DFT results

HgZn7S6Te2 (P3m1), +1% biaxial strain in the (0001) plane by hybrid DFT (HSE06) -> calculated smallest direct gap 0.999 eV
Al$_2$Co$_9$V (No. 123) by DFT (r2SCAN) -> interband ε2 (0.5 eV) 55, interband ε2 (0.75 eV) 61, interband ε2 (1 eV) 53, interband ε2 (1.25 eV) 52, interband ε2 (1.5 eV) 40, interband ε2 (2 eV) 24
film of crystalline Cr on amorphous ZrO$_2$, with 7 interfacial O atoms per nm² by DFT (r2SCAN) (remark: a learned potential made the glass; this method failed its lab check) -> effective work function 4.317 eV
CaCN2 (R-3m), neutral C vacancy, C-rich by DFT (r2SCAN) -> formation energy 3.46 eV
rock-salt CaO (Fm-3m) by DFT (r2SCAN) (remark: without LO-TO splitting) -> highest zone-center phonon frequency 284 cm-1; vs experiment: highest zone-centre phonon = 311 cm⁻¹
Cu$_3$Ru$_5$ (No. 187) by DFT (PBEsol) -> lowest optical phonon at the zone centre (negative if imaginary) 58.46 cm⁻¹
Ga$_2$LaMg (No. 62) by DFT (r2SCAN) -> reflectance (450 nm) 51 %, reflectance (550 nm) 52 %, reflectance (633 nm) 51 %, reflectance (650 nm) 50 %
Na3LaY2Te6 (C2/m) by r2SCAN+rVV10 -> electron mass (along a) 0.46 m_e, electron mass (along b) 0.46 m_e, electron mass (normal to the ab plane) 0.61 m_e
SmFeSb3 (Pbcm) by DFT (r2SCAN) -> electrons per atom (filled shells, Sm 5d) 2.3, band centre from the Fermi level (filled shells, Sm 5d) -2.72 eV, electrons per atom (filled shells, Fe 3d) 6.8, band centre from the Fermi level (filled shells, Fe 3d) -2.64 eV, electrons per atom (filled shells, Sb 5s) 1.7, band centre from the Fermi level (filled shells, Sb 5s) -9.50 eV
Ag$_4$La$_5$Sn (No. 123), on the lattice of La5Ag4Al by DFT (r2SCAN) -> density of states within about 0.2 eV of the Fermi level 0.934 states/eV per atom
Co$_2$Fe$_2$Ge, slab model of the (0001) surface, about 12 Å thick (on the ordered crystal's own axes) by DFT (r2SCAN) -> net magnetic moment 1.72 μB/atom
O$_4$Sn$_2$Ti (No. 135), titanium self-interstitial by r2SCAN with HSE06 band edges -> zero phonon line (hole capture at charge +3) 1.33 eV, relaxation energy (hole capture at charge +3) 0.62 eV, mean phonon energy (hole capture at charge +3) 62 meV, lower bound on the Huang Rhys factor (hole capture at charge +3) 10.0, emission peak if radiative (hole capture at charge +3) 0.72 eV
cubic ScSe (100) on top of hexagonal CdSe (10$\bar{1}$0) by r2SCAN+rVV10 (remark: this method failed a lab check: work of separation) -> work of separation 0.49 J/m²
MoS$_4$Se$_2$V$_2$ (No. 156) by r2SCAN+rVV10 -> log moment slope with log volume 0.48, hydrostatic bulk modulus 32.9 GPa
Mn$_2$Se$_4$Tl$_2$V (No. 12) by DFT (r2SCAN) -> mean field temperature 850 K, Curie Weiss temperature -1200 K, magnon bandwidth 151 meV, fastest magnon speed 45 km/s, slowest magnon speed 6.0 km/s
ordered Ba$_{0.75}$Sr$_{0.25}$AgP$_{0.5}$As$_{0.5}$ (No. 8) by DFT (r2SCAN) (remark: doubtful) -> mean electron effective mass 0.46 m_e
LaP6N12H4 (Aem2) by DFT (r2SCAN) -> field gradient Vzz (La) 14.3 ×10²¹ V/m², field gradient's asymmetry (La) 0.89, quadrupole coupling size (La) 71.2 MHz, highest NQR line (La) 13.9 MHz
AgY2AsTe2 (#119), using the AgIn2AsTe2 cell parameters by PET-MAD-S 1.6 (machine-learned potential) -> lowest optical phonon at the zone centre (negative if imaginary) -29.54 cm⁻¹
AsPtSb (No. 14) by DFT (r2SCAN) -> reflectance (450 nm) 55 %, reflectance (550 nm) 53 %, reflectance (633 nm) 53 %, reflectance (650 nm) 52 %
Cs$_2$IrO$_4$Pd (No. 38) by DFT (r2SCAN) -> energy above hull 26 meV/atom, cohesive energy 4.10 eV/atom, density 5.32 g/cm³, formation energy with spin-orbit coupling -1.105 eV/atom
ordered ZrSe$_{1.5}$S$_{0.5}$ (No. 31), at 300 K by r2SCAN+rVV10 -> median speed (heat carriers along the worst direction) 1.4 km/s, median lifetime (heat carriers along the worst direction) 53 ps
CaCu3Ti4O12 (Im-3), neutral Ti vacancy, Ti-rich by DFT (r2SCAN) -> formation energy 12.68 eV
AuCa$_2$P (No. 225) by r2SCAN shifted to the HSE06 gap -> direct absorption at 589 nm 39 per μm, efficiency of an ideal solar cell 0.5 μm thick by direct absorption 19.9 %
amorphous silicon aluminum yttrium oxide (Si$_{0.36}$Al$_{0.35}$Y$_{0.29}$O$_{1.68}$) by r2SCAN+rVV10 (remark: a learned potential made the glass) -> Cahill-Pohl minimum thermal conductivity at 300 K 1.1 W/(m K), Cahill-Pohl minimum thermal conductivity at high temperature 1.3 W/(m K), longitudinal speed of sound 6.22 km/s, transverse speed of sound 3.43 km/s